Computed values

## 2H-tungsten diselenide, under 1 GPa pressure
r²SCAN+D3(BJ) results
lowest optical phonon at the zone centre (negative if imaginary): 25.65 cm⁻¹
mean lattice thermal conductivity at 300 K: 41.23 W/(m K)
lattice thermal conductivity across the c axis at 300 K: 59.53 W/(m K)
lattice thermal conductivity along the c axis at 300 K: 4.636 W/(m K)
mean lattice thermal conductivity at 300 K with a single isotope of each element: 44.64 W/(m K)
experiment: WSe2 (P63/mmc) at ambient pressure: thermal conductivity = 40 W/(m K) (in the basal plane, 295 K, time-domain thermoreflectance), thermal conductivity = 2.45 W/(m K) (along c, 295 K, time-domain thermoreflectance)

## TiSi on Si(110), with segregated Sc
r²SCAN with HSE06 band edges results
remark: this method failed its lab check
electron barrier: 0.42 eV
hole barrier: 0.70 eV

## Fe4AlSi3 (space group P4/mmm), -2.4% biaxial strain in the (100) plane
LAK results
remark: doubtful: the k-mesh, or the interpolation on it, may be too coarse
density of states within about 0.2 eV of the Fermi level: 0.261 states/eV per atom

## monoclinic Gd3SbO3 (space group C2/m, monoclinic)
DFT (r2SCAN) results
shear modulus: 45.2 GPa
Young's modulus: 118 GPa
Poisson ratio: 0.31
density: 7.89 g/cm³
hydrostatic bulk modulus: 99.9 GPa
universal anisotropy index: 0.10

## β-tellurium monoiodide (space group C2/m, monoclinic)
r²SCAN+rVV10 shifted to the HSE06 gap results
refractive index at 589 nm (along c): 3.90
refractive index at 589 nm (perpendicular to the bc plane): 5.03
refractive index at 589 nm (along b): 5.71

## tetragonal RbAuS2 (space group P4/mbm, tetragonal)
PBEsol+D3(BJ) results
volume: 24.4 Å³/atom

## Mg2ScNbO6 (space group R3), electrons
HSE06 with spin–orbit coupling results
Seebeck coefficient at 600 K (doping 1e+18 per cm³): -847 μV/K
Seebeck coefficient at 600 K (doping 1e+19 per cm³): -648 μV/K
Seebeck coefficient at 600 K (doping 1e+20 per cm³): -450 μV/K
Seebeck coefficient at 600 K (doping 1e+21 per cm³): -255 μV/K

## orthorhombic La4FeSb2Se10 (space group Pbcm, orthorhombic)
r²SCAN0 results
volume: 25.7 Å³/atom
experiment: volume = 25.19 Å³/atom (293 K, diffraction)

## P-3m1 Ge2As2Te5(0001) on Fm-3m CaO(100)
r²SCAN+rVV10 with HSE06 band edges results
valence offset (film less substrate): 0.974 eV
conduction offset (film less substrate): -3.89 eV

## orthorhombic Sc2TiO5 (space group Cmc21, orthorhombic), 600 K
DFT (r2SCAN) results
frequency below which heat is carried (50%): 79 cm-1
frequency below which heat is carried (90%): 293 cm-1

## tetragonal HfPd6Ga (space group P4/mmm, tetragonal)
DFT (r2SCAN) results
unscreened plasma energy of free electrons: 3.68 eV
least unscreened plasma energy over polarisations: 3.42 eV
sunlight absorbed by an opaque piece: 43 %
daylight through a 10 nm film: 13 %
width of hyperbolic range: 0.00 eV
mean interband ε2 from 800 to 2500 nm: 24

## VPtS4 (space group C2/m), sheet, 2 layers
rVV10 results
cleavage energy: 0.51 J/m2